Calculated properties

Al1 Ga1 La1 Zn2 (space group Imm2) by r2SCAN → cell volume per atom 19.6 Å^3/atom
Hf1 Pd9 Sn2 (space group P4/mmm) by r2SCAN → Fermi-level density of states 0.18 per eV per atom
Sm3Ir4Sn13 (space group Pm-3n) by r2SCAN → mean Bader charge on samarium atoms 1.56 e, mean Bader charge on iridium atoms -1.42 e, mean Bader charge on tin atoms 0.08 e
As1 Cl1 Cu1 (space group R-3m) by HSE06 → calculated minimum direct band gap 0.83 eV, calculated electronic band gap E_g with SOC included 0.82 eV, calculated minimum vertical band gap in the presence of SOC 0.82 eV
NaCu2NpCl8 (space group P-1) by r2SCAN+rVV10 → average electron effective mass 8.90 mₑ
O4 Pt1 Zn2 (space group Cmmm) by r2SCAN+D3(BJ) → average ε_∞ 4.976, directionally averaged long-wavelength refractive index 2.231
Co2 Fe1 Si1 (space group Fm-3m) by r2SCAN → enthalpy of formation -0.42 eV/atom [lab value: formation enthalpy = -154 kJ/mol (powder, 298 K, high-temperature direct synthesis calorimetry)]
Hf2 S6 Sn1 (space group P-3m1), P = 1.5 GPa by rVV10 → lowest optical phonon frequency at Γ (imaginary shown as negative) 24.46 cm⁻¹
Au1 Pt2 Sr2 (space group Cmce) by r2SCAN → enthalpy of formation -0.88 eV/atom
Nb1 Pt2 S1 Se5 (space group Cm) by HSE06+D3(BJ) → N(E) within ~0.2 eV of E_F 0.207 states/eV per atom
Co1 Pt1 (space group C2/m) by r2SCAN → magnetization M 1.22 μB per atom [lab value: Co1 Pt1 (L1_0, P4/mmm): saturation moment per atom = 0.95 μB (sample only partially ordered, neutron diffraction)]
Co2 Sc13 (space group P-1) by r2SCAN → number of interstitial electrons per formula unit 1.09
As3 Au5 Ca1 Ni1 (space group Pm) by r2SCAN → cell volume per atom 18.9 Å^3/atom
As1 Au1 Sr2 (space group Fm-3m), p-type transport by HSE06+SOC → thermopower at room temperature for a doping level of 1e+18 cm⁻³ 448 μV/K, thermopower at room temperature for a doping level of 1e+19 cm⁻³ 255 μV/K, thermopower at room temperature for a doping level of 1e+20 cm⁻³ 99 μV/K, thermopower at room temperature for a doping level of 1e+21 cm⁻³ 51 μV/K
non-crystalline Ta–Si (62 at.% Ta and 38 at.% Si) by r2SCAN (remark: a learned potential made the glass; not converged) → Seebeck coefficient α (T = 300 K) -2.5 μV/K
Cu1 Ir1 Rh1 Ti1 (space group F-43m) by PBEsol → enthalpy of formation -0.48 eV/atom
Ga3 La2 Pd4 Zn1 (space group P-4m2) by r2SCAN → density 8.31 g cm⁻³
Ir1 Mo2 Rh1 (space group Pmm2) by r2SCAN → mean atoms-in-molecules (AIM) basin volume for Mo 13.0 Å³, mean atoms-in-molecules (AIM) basin volume for Rh 15.3 Å³, mean atoms-in-molecules (AIM) basin volume for Ir 17.2 Å³
Sn1 V1 Zr1 (space group I4/mmm) by r2SCAN → orbital-resolved DOS at E_F for Zr 4d (eV⁻¹ per Zr atom) 0.54, orbital-resolved DOS at E_F for V 3d (eV⁻¹ per V atom) 0.41, orbital-resolved DOS at E_F for Sn 5s (eV⁻¹ per Sn atom) 0.003, orbital-resolved DOS at E_F for Sn 5p (eV⁻¹ per Sn atom) 0.079
Al1 Au2 Ti1 (space group P4/mmm) by r2SCAN → EFG tensor eigenvalue V_zz for Ti 1.87 ×10²¹ V/m², EFG asymmetry parameter η at the Ti site 0.00, size of the Ti NMR quadrupolar coupling C_Q 11.2 MHz, max. NQR freq. (Ti) 2.40 MHz, EFG tensor eigenvalue V_zz for Al -0.04 ×10²¹ V/m²
Ba2 H2 O1 (space group Ibam) by r2SCAN+rVV10 shifted to the HSE06 gap → n(0) 1.82, high-frequency dielectric constant ε_∞ 3.32, n(589 nm) 1.88, Δn (long-wavelength limit) 0.055, double refraction for 589 nm light 0.068, V_d 20
Eu1 In2 Rh1 (space group Cmcm) by r2SCAN → minimum Rh–In interatomic distance 2.79 Å, minimum Eu–Rh interatomic distance 2.89 Å
Ca1 Mn1 O8 P2 (space group C2/m) by HSE06 → calculated minimum direct band gap 3.11 eV
glassy TiPbOx (Ti:Pb = 88:12) by r2SCAN+rVV10 (remark: a learned potential made the glass) → density 4.63 g cm⁻³